DFT results

compound	space group	case	theory	result	measured
sodium calcium phosphide NaCaP	Pnma, #62	-	r2SCAN+rVV10	crystallographic density D_x 2.14 g cm⁻³; atomization energy per atom 3.25 eV atom⁻¹	-
Li2SO4	Cmcm	-	r²SCAN	crystallographic density D_x 2.69 g cm⁻³; energy above the convex hull of competing phases 34 meV per atom; atomization energy per atom 4.50 eV atom⁻¹	Li2SO4 (α): density = 2.21 g/cm³ (given as specific gravity)
NaN3	R-3m	+1% uniaxial strain along [11-20]	GGA-PBEsol	softest optical mode frequency at q = 0 (negative if unstable) 123.3 cm-1	-
HgCdGeTe4	I-4	-	r2SCAN+rVV10	ΔH_f -0.22 eV atom⁻¹	-
intermetallic ZrCd2Al	Fm-3m, #225	-	SevenNet-l3i5 (machine-learned potential)	softest optical mode frequency at q = 0 (negative if unstable) 82.77 cm-1	-
AlHf2SbTe2	P-4m2, #115	-	r2SCAN+rVV10	net magnetization 0.00 μ_B/atom	-
Al2PSb	P-4m2, #115	at 1 GPa	PBE0@PBE	calculated minimum direct band gap 1.863 eV	-
Na3Sm2(BO3)3	Ima2	-	r²SCAN	crystallographic density D_x 4.61 g cm⁻³; energy above the convex hull of competing phases -6 meV per atom	-
magnesium tin fluoride MgSnF6	R-3, #148	-	G0W0 with the Bethe-Salpeter equation (from r2SCAN)	calculated optical energy gap from BSE on top of G0W0 8.31 eV; lowest G₀W₀-BSE excitation energy at Q = 0 8.31 eV; calculated electron–hole binding energy counted in the optical gap E_opt 2.24 eV	-
thulium magnesium sulfide Tm2MgS4	Fd-3m, #227	-	GGA-PBE	bulk modulus 65 GPa	-
Pd3Lu	Pm-3m	-	rev-vdW-DF2	bulk modulus 152 GPa	-
Mo2AsP	P-6m2, #187	on the lattice of Ta2AsP	r²SCAN	(ρλ)_ab 14.18 10⁻¹⁶ Ω m²; ρλ product along [001] 9.674 10⁻¹⁶ Ω m²	-
NaTl3Se4	P4/mcc	-	r2SCAN+rVV10	lowest optic-mode frequency ω_opt,min 15 cm-1; max. Gamma-point phonon frequency (incl. LO/TO splitting) 201 cm-1; ν(Na) for oscillation in unison with its own images 99 cm-1	-
Fe5Ti3O12	P1	-	r2SCAN+U	ΔH_f -2.36 eV atom⁻¹	-
PdIn	Pm-3m	-	GGA-PBE	bulk modulus 113 GPa	-
lanthanum technetium silicide LaTcSi3	I4mm, #107	-	r²SCAN	crystallographic density D_x 5.71 g cm⁻³; atomization energy per atom 5.39 eV atom⁻¹; DOS(E_F) 0.392 per eV per atom	-
NeBe3AlF9	R32, #155	-	r²SCAN	crystallographic density D_x 2.06 g cm⁻³; energy above the convex hull of competing phases 20 meV per atom; atomization energy per atom 4.98 eV atom⁻¹	-
Be4AlPS4	Imm2, #44	-	GGA-PBE	V/N 15.8 Å³ per atom	-
tungsten phosphide WP	Fm-3m, #225	-	r²SCAN	ΔH_f 0.45 eV atom⁻¹	-
α-GeTe	-	-	GGA-PBEsol	V/N 26.2 Å³ per atom	GeTe (Fm-3m): volume = 27.27 Å³/atom (diffraction)
intermetallic GdAgAl3	I4mm, #107	-	r²SCAN	V/N 19.8 Å³ per atom	-
lithium lutetium magnesium silicide LiLuMg2Si2	P-3m1, #164	-	r²SCAN	crystallographic density D_x 4.23 g cm⁻³; energy above the convex hull of competing phases 54 meV per atom; atomization energy per atom 3.50 eV atom⁻¹; DOS(E_F) 0.15 per eV per atom	-
calcite-type AlBO3	R-3c, #167	-	PBE0	calculated minimum direct band gap 8.777 eV	-
lithium manganese iron fluoride Li3MnFe2F12	Imm2, #44	-	r2SCAN+U	crystallographic density D_x 3.54 g cm⁻³; energy above the convex hull of competing phases 9 meV per atom	-
sodium cadmium selenide Na2CdSe2	Ibam, #72	-	r2SCAN+rVV10	calculated minimum direct energy gap 1.82 eV	-
Bi2O2S	Pnnm	-	r2SCAN+D4	ε(0) 233.3	-
InGaSeTe	Cm, #8	atomically thin sheet, 2 layers	DFT-LDA	cleaving energy 0.33 J m-2	-
CdTe, doped with 10^17.75 cm⁻³ P, grown at 1000 °C with anion share 0.2	-	-	VASP (PBEsol with hybrid band edges)	log10 of the hole concentration in cm⁻³ 17.45; acceptor ionization energy 0.0498 eV; log₁₀(compensating charge density/cm⁻³) 17.29; chemical potential excess over saturation -0.555 eV	-
intermetallic K4MgGa5	Imm2, #44	-	r²SCAN	ΔH_f -0.17 eV atom⁻¹	-
Au	Fm-3m	-1.5% biaxial strain in the (110) plane	MACE-MPA-0 (machine-learned potential)	V/N 18.0 Å³ per atom	unstrained Au (Fm-3m): volume = 16.88 Å³/atom (293 K, diffraction)
wolframite-type GaTaO4	-	-	r2SCAN+rVV10	net magnetization 0.00 μ_B/atom	-
magnesium germanide MgGe	P4/mmm, #123	-	r²SCAN	crystallographic density D_x 4.29 g cm⁻³; energy above the convex hull of competing phases 219 meV per atom; atomization energy per atom 2.84 eV atom⁻¹; DOS(E_F) 0.34 per eV per atom	-